- La5YO9 (space group P31m): GW (G0W0 from r2SCAN) theoretical widest gap near the Fermi level 5.449 eV, theoretical gap between filled and empty levels 5.449 eV
- Pt2CuS4 (space group P2/m), Ag substituting for Cu, 25% Ag: HSE06 hybrid DFT theoretical widest gap near the Fermi level 0.970 eV, theoretical gap between filled and empty levels 0.970 eV
- Cd2InSbO6 (space group R3), Li substituting for Cd (3-fold site), 1 in 6: M05-2X theoretical widest gap near the Fermi level 4.164 eV, theoretical gap between filled and empty levels 0.000 eV, net spin moment of the cell 1 μB, largest spin moment on one atom 0.248 μB
- tetragonal Cs2PoCl2Br4 (space group I4/mmm, no. 139), I incorporated on the Br sublattice, on 1 of 16 sublattice sites: HSE06 hybrid DFT theoretical widest gap near the Fermi level 3.388 eV, theoretical gap between filled and empty levels 3.388 eV
- AgC6F5 (space group Cmcm), B substituting for C (site 1 of 4), 8.33% B: rVV10 theoretical widest gap near the Fermi level 2.051 eV, theoretical gap between filled and empty levels 0.000 eV
- SrBi2O6 (space group P-31m), Ge substituting for Bi, 1 in 6: r2SCAN meta-GGA theoretical widest gap near the Fermi level 1.544 eV, theoretical gap between filled and empty levels 0.000 eV [experimental value: undoped SrBi2O6 (P-31m): optical gap = 2.0 eV (diffuse reflectance)]
- monoclinic Gd2SiO5 (gadolinium orthosilicate) (space group P21/c, no. 14): HISS theoretical widest gap near the Fermi level 7.197 eV, theoretical gap between filled and empty levels 7.197 eV, largest spin moment on one atom 6.933 μB [experimental value: band gap = 5.95 eV (monoclinic, single crystal)]
- karrooite (magnesium dititanate): DD-r2SCANH theoretical widest gap near the Fermi level 5.208 eV, theoretical gap between filled and empty levels 5.208 eV [experimental value: band gap = 3.6 eV (298 K)]
- alpha-trizinc divanadate, Co incorporated on the vanadium sublattice, on 1 of 4 sublattice sites: HSE06 hybrid DFT (remark: doubtful) theoretical widest gap near the Fermi level 1.269 eV [experimental value: undoped Zn3V2O8 (Cmce): band gap = 2.96 eV (powder, UV-vis absorption edge with integrating sphere)]
- α-FeSO4 (space group Cmcm), neutral Fe vacancy, 36-atom cell: HISS (remark: doubtful: the result may owe much to the strain of another method's geometry) theoretical widest gap near the Fermi level 1.309 eV, theoretical gap between filled and empty levels 1.309 eV
- orthorhombic MgSeO3 (magnesium selenite) (space group Pnma, no. 62): DD-r2SCANH theoretical widest gap near the Fermi level 6.688 eV, theoretical gap between filled and empty levels 6.688 eV
- tetragonal ZrO2 (zirconium oxide) (space group P42/nmc, no. 137), Ag incorporated on the Zr sublattice, with 12.5% silver: DD-r2SCANH theoretical widest gap near the Fermi level 3.493 eV, theoretical gap between filled and empty levels 1.782 eV, net spin moment of the cell 1 μB, largest spin moment on one atom 0.266 μB [experimental value: undoped ZrO2 (tetragonal, P42/nmc): band gap = 5.8 eV]
- Zn4SSe3 (space group Cm), neutral Zn vacancy (site 2 of 4), 32-atom cell: r2SCAN+rVV10 theoretical widest gap near the Fermi level 2.033 eV, theoretical gap between filled and empty levels 0.000 eV
- orthorhombic Pb4CaS5 (space group Immm, no. 71): HSE06 hybrid DFT theoretical widest gap near the Fermi level 1.344 eV, theoretical gap between filled and empty levels 1.344 eV
- monoclinic Zn3Cd2MgO6 (space group Pm, no. 6), neutral H in an interstitial position, 24-atom host supercell: HSE06 hybrid DFT theoretical widest gap near the Fermi level 1.391 eV, theoretical gap between filled and empty levels 0.000 eV
- InSb (indium(III) antimonide): HSE06 hybrid DFT theoretical widest gap near the Fermi level 0.407 eV, theoretical gap between filled and empty levels 0.407 eV [experimental value: band gap = 0.17 eV (sphalerite, 300 K, direct)]
- tetragonal SnMgNa2Se4 (space group I-4, no. 82): DD-PBE0 theoretical widest gap near the Fermi level 3.104 eV, theoretical gap between filled and empty levels 3.104 eV
- 2H-MoSe2 (space group P63/mmc): DFT-LDA theoretical widest gap near the Fermi level 0.851 eV, theoretical gap between filled and empty levels 0.851 eV [experimental value: band gap = 1.1 eV (2H, indirect)]
- tetragonal Cs2SeF2Cl4 (space group I4/mmm, no. 139), S incorporated on the Cl sublattice, on 1 of 16 sublattice sites: DD-r2SCANH (remark: doubtful) theoretical widest gap near the Fermi level 3.531 eV
- monoclinic Cd7SSe2Te4 (space group Cm, no. 8), neutral Cd vacancy (site 4 of 7), 28-atom host supercell: HSE06 hybrid DFT (remark: doubtful: the moment doesn't fit the electron count, so bands are partly filled on this k-mesh) theoretical widest gap near the Fermi level 1.233 eV, theoretical gap between filled and empty levels 0.000 eV, net spin moment of the cell 1.5 μB, largest spin moment on one atom 0.421 μB
- Rb2CoNi2S4 (space group Fmmm): HSE06 hybrid DFT theoretical widest gap near the Fermi level 2.201 eV, theoretical gap between filled and empty levels 2.201 eV, largest spin moment on one atom 1.075 μB
- rhombohedral BiFeO3 (BFO) (space group R-3, no. 148), Sb incorporated on the Bi sublattice, on 1 of 8 sublattice sites: HSE06 hybrid DFT theoretical widest gap near the Fermi level 2.997 eV, theoretical gap between filled and empty levels 2.997 eV, net spin moment of the cell 0.000 μB, largest spin moment on one atom 4.207 μB
- orthorhombic SrH2O2 (space group Pnma, no. 62), Ba incorporated on the Sr sublattice, on 1 of 8 sublattice sites: rMS-RPBEl theoretical widest gap near the Fermi level 4.706 eV, theoretical gap between filled and empty levels 4.706 eV
- LaOAt, S substituting for O in a sheet, 1 in 8: r2SCAN meta-GGA theoretical widest gap near the Fermi level 3.321 eV, theoretical gap between filled and empty levels 3.321 eV